For thallium (Tl), the electron affinity is 0.32 eV. The element lead (Pb) has an electron affinity of 0.36 eV.